Calculated properties

Calculations on Yb_{Ag} in silver zinc indium sulfide Ag2ZnIn2S5 (space group No. 8) (site 2a at 0 0 0) with r2SCAN with HSE06 band edges (remark: further charges may be stable) yield a ZPL (e⁻ capture at q = +2) of 0.93 eV, a Franck-Condon shift d_FC for capture of an electron by a center of charge +2 of 0.11 eV, a luminescence peak if a centre of charge +2 captures an electron radiatively of 0.82 eV and a luminescence band width at 300 K for capture of an electron by the defect with charge +2 of 0.18 eV.
With r2SCAN+U, we obtain for CoGe(BO3)2 (space group No. 148) (at 300 K) a third-order force as a percentage of the second-order force for classical thermal displacements of 12, a percentage share of four-phonon interactions in the scattering of heat-conducting phonons of 4 and a coherences' conductivity κ_C as a percentage of total lattice thermal conductivity of 1.
With r2SCAN+rVV10 with HSE06 band edges, we obtain for monoclinic Mg3P2O8(011) on top of rhombohedral RbNdS2(10-14) (remark: 4f levels left out) a valence band lineup (film measured from the substrate) of -2.71 eV and a conduction band lineup (film measured from the substrate) of 1.46 eV.
Calculations on intermetallic Zr6RhSn (space group No. 200) with DFT-r2SCAN yield a V/N of 21.1 Å^3/atom.
With DFT-r2SCAN, we obtain for intermetallic Ca3Zn4In2 (space group No. 12) a Zn 3d orbital occupancy per atom of 10, a band center ε_3d − E_F of occupied Zn states of -7.28 eV, an In 5s orbital occupancy per atom of 1.6, a band center ε_5s − E_F of occupied In states of -5.49 eV, an In 5p orbital occupancy per atom of 3.5 and a band center ε_5p − E_F of occupied In states of -1.79 eV.
Calculations on the cesium cobalt palladium bromide CsCo2PdBr8 (space group No. 148) with r2SCAN+U+rVV10 shifted to the HSE06 gap yield a static index of refraction (electronic only) of 2.34, an ε_∞ of 5.49, a refractive index n (λ = 589 nm) of 2.44, a birefringence in the long-wavelength limit of 0.147, a Δn(589 nm) of 0.401 and a lowest photon energy with direct absorption coefficient α_dir ≥ 1 μm⁻¹ of 1.18 eV.
Calculations on ZrTiSe2Te2 (space group No. 156) (at 1.5 GPa) with optB88-vdW yield a density of states within about 0.2 eV of the Fermi energy of 0.322 states/eV per atom.
Calculations on the lanthanum nickel silicide La2NiSi2 (space group No. 12) with DFT-r2SCAN yield a La 5d orbital occupancy per atom of 2.2, a band center ε_5d − E_F of occupied La states of -2.20 eV, a La 4f orbital occupancy per atom of 0.2, a band center ε_4f − E_F of occupied La states of -1.50 eV, a Ni 3d orbital occupancy per atom of 8.8 and a band center ε_3d − E_F of occupied Ni states of -1.85 eV.
With DFT-r2SCAN, we obtain for intermetallic Ba3Al2Sn2 (space group No. 71) a volume-specific absorption cross-section σ_abs/V of a small sphere in H₂O (400–700 nm) of 13 μm²/μm³ and a volume-specific absorption cross-section σ_abs/V of a small sphere in H₂O (700–1350 nm) of 4.2 μm²/μm³.
With DFT-r2SCAN, we obtain for the sodium calcium uranium sulfide Na3Ca2US6 (space group No. 12) a U-site μ_spin magnitude (incl. SOC) of 1.10 μ_B.
Calculations on amorphous Si0.63Al0.37O1.388N0.284 with DFT-r2SCAN (remark: a learned potential made the glass) yield a static k value of 5.943.
Calculations on rhombohedral ErOF with r2SCAN0 yield a V/N of 12.8 Å^3/atom.
Calculations on Li2BaSiO4 (space group No. 121) (+2% biaxial strain in the (100) plane) with evGW@r2SCAN yield a lowest photon energy hν with α ≥ 10 μm⁻¹ of 8.869 eV, a R(589 nm) of 5.852 %, a refractive index n (λ = 589 nm) of 1.638, an extinction coefficient at 589 nm of 0.000, a refractive index n (λ = 193 nm) of 1.780 and an extinction coefficient at 193 nm of 0.000.
Calculations on the barium calcium arsenide BaCaAs2 (space group No. 187) with vdW-DF3-opt1 (remark: without LO-TO splitting) yield a highest optical phonon frequency at Γ of 220 1/cm.
Calculations on intermetallic V3WRu2 (space group No. 123) with DFT-PBEsol yield a (ρλ)_ab of 9.617 10⁻¹⁶ Ω m², a ρ_0λ along c of 15.28 10⁻¹⁶ Ω m², a ν_H of 0.318, an isotropic aggregate V_P of 6.175 km/s, a polycrystalline transverse sound velocity of 3.188 km/s and a Θ_D (elastic) of 446.4 K.
With DFT-r2SCAN, we obtain for MgCu2-type YbPt2 a V/N of 18.4 Å^3/atom. When YbPt2 (Fd-3m) is measured, the volume is 16.75 Å³/atom (diffraction).
With DFT-HSE06, we obtain for trigonal BaSi2 (space group No. 164) (+1.8% shear strain between [0001] and [1-100]) a frequency of the lowest Γ-point optical mode (negative values denote imaginary frequencies) of 132.6 1/cm.
Calculations on ilmenite-type NaMnCl3 (at 300 K) with r2SCAN+U yield a κ_L along a of 1.5 W/mK, a κ_L along b of 1.5 W/mK and a κ_L along c of 1.1 W/mK.
With DFT-r2SCAN, we obtain for In3Ga2AsSb4 (space group Imm2) a ΔE_f of -0.25 eV/atom.
Calculations on Al(111) on top of δ-MoN-type MoN(10−11) with r2SCAN+rVV10 yield a vertical distance across the interface of 1.79 Å.
Calculations on intermetallic SrAuIn5 (space group No. 123) with DFT-r2SCAN yield an ω_p of 5.60 eV, a root-mean-square Fermi velocity of 8.57 ×10⁵ m/s, a product of electrical resistivity ρ and carrier mean free path λ of 14.6 ×10⁻¹⁶ Ω m², a smallest principal plasma frequency of 5.07 eV, an ω_p,max of 5.85 eV and a ρ × λ (best axis) of 13.8 ×10⁻¹⁶ Ω m².
Calculations on BaSr6Mg2 (space group C2/m) with DFT-r2SCAN yield a shear modulus G of 8.1 GPa, a Young's modulus E of 20.1 GPa, a transverse contraction ratio of 0.25, a volumetric mass density of 2.66 g cm⁻³, a B of 13.2 GPa and a Ranganathan–Ostoja-Starzewski anisotropy index of 0.83.
Calculations on the vanadium sulfide V2S9 (space group No. 15) with r2SCAN+rVV10 yield a first-order pressure coefficient of the electronic gap of -77.9 meV/GPa, a calculated band gap volume deformation potential of 1.32 eV, a calculated volume deformation potential of the minimum direct band gap of 1.40 eV, a fractional change in magnetic moment per fractional change in volume of 1.26 and a B of 16.9 GPa.
With DFT-r2SCAN, we obtain for the nickel phosphide Ni3P (space group No. 63) a ħω_ph at 50% of cumulative ρ(77 K) of 16 meV.
With DFT-HSE06, we obtain for a nearest-neighbor Hf_{Zr}–N_{O} pair in monoclinic ZrO2 (remark: Hf_Zr–N_O(+5) may not be converged; shallow levels aren't counted) an upper limit of the stable charge-state range of 5 e.
With DFT-HSE06, we obtain for a configurationally random alloy of AlxGa1−xP (x = 0.754) (space group No. 216) a separation between the VBM and the conduction-band edge close to wave vector (0.85, 0, 0) of 2.40 eV.
Calculations on SnGeF4 (space group No. 39) with derived from HSE06, and from the study of self-trapping (r2SCAN+rVV10, with the carrier's self-interaction removed), with any spin-orbit correction yield a calculated E_g (incl. any SOC shift) − STH level depth of 1.97 eV.
Calculations on As_{i} in Al5As3S3 (space group No. 25) (in the growth that favours it most) with r2SCAN with HSE06 band edges yield a formation energy at the VBM for charge state +1 of 1.17 eV, a formation energy at the VBM for charge state 0 of 2.52 eV and a formation energy at the VBM for charge state -1 of 3.93 eV.
Calculations on BiSiTe3 (space group No. 162) with HSE06 + spin-orbit coupling yield a σ_aa/τ at zero doping and T = 300 K of 0.0012 ×10¹⁸ per Ω m s, a σ_aa/τ at zero doping and T = 600 K of 0.10 ×10¹⁸ per Ω m s, a σ_aa/τ at zero doping and T = 900 K of 0.58 ×10¹⁸ per Ω m s, a σ_cc/τ at zero doping and T = 300 K of 0.00048 ×10¹⁸ per Ω m s, a σ_cc/τ at zero doping and T = 600 K of 0.038 ×10¹⁸ per Ω m s and a σ_cc/τ at zero doping and T = 900 K of 0.23 ×10¹⁸ per Ω m s.
With r2SCAN+rVV10, we obtain for the ZrTe2/monolayer MoSe2 contact an ideal work of separation (unrelaxed) of 0.268 J m-2, an out-of-plane spacing between the 2D layer and the electrode of 3.57 Å, a contact work function of 5.04 eV and a change in E_vac after adding the 2D layer of -0.0615 eV.
With PBEsol+D3, we obtain for the cadmium tin chloride CdSnCl6 (space group No. 149) (remark: doubtful) a directionally averaged hole effective mass (harmonic mean) of 2.103 mₑ.
With r2SCAN+U, we obtain for CaNi2(P2O7)2 (space group No. 1) a V_zz(Ca) of 5.17 ×10²¹ V/m², a calcium electric field gradient (EFG) asymmetry parameter of 0.38, a magnitude of the Ca quadrupole coupling constant of 5.10 MHz and a max. NQR freq. (Ca) of 1.08 MHz.